[r2SCAN] CrPd8 (space group I4/mmm, no. 139), alternating spin-up and spin-down (110) planes: magnetic moment = 0.00 μB/atom
[r2SCAN] LaYIn4 (space group Pmma, no. 51) (remark: the magnetic order is undecided): magnetic moment = 0.06 μB/atom
[r2SCAN] La3YSi8 (space group P6/mmm, no. 191): magnetic moment = 0.00 μB/atom
[PBEsol] RbLi2CrO4 (space group I-42m, no. 121), alternating spin-up and spin-down (101) planes: magnetic moment = 0.00 μB/atom
[r²SCAN+rVV10] Ba2ZnP2 (space group Ibam, no. 72): magnetic moment = 0.00 μB/atom
[r2SCAN] LaRh6Ge4 (space group P-6m2, no. 187): magnetic moment = 0.00 μB/atom
[revTPSS] Pt2Au (space group P-3m1): magnetic moment = 0.00 μB/atom
[r²SCAN+rVV10] Ag3Cl5F (space group P-1, no. 2): magnetic moment = 0.00 μB/atom
[HSE06] Gd7BiNi8O16 (space group C2/m, no. 12) (remark: the magnetic order is undecided): magnetic moment = 0.22 μB/atom
[MS-B86bl] NbMn4Al (space group F-43m, no. 216): magnetic moment = 0.53 μB/atom
[TASK] NaLaVO4 (space group P4/nmm, no. 129) (remark: not the ground state): magnetic moment = 0.14 μB/atom
[r²SCAN+rVV10] NbRuS4 (space group C2/c, no. 15): magnetic moment = 0.00 μB/atom
[r²SCAN+U] NiPtCrO6 (space group P-31c, no. 163): magnetic moment = 0.22 μB/atom
[r2SCAN] CoNi (space group Cm, no. 8): magnetic moment = 1.29 μB/atom; vs experiment: CoNi (alloy, Fm-3m): saturation moment per atom 1.235 μB (magnetic induction)
[r2SCAN] Al2Ti2GeO9 (space group R-3c, no. 167): magnetic moment = 0.00 μB/atom
[r2SCAN] BaOs2O6 (space group P-31m): magnetic moment = 0.00 μB/atom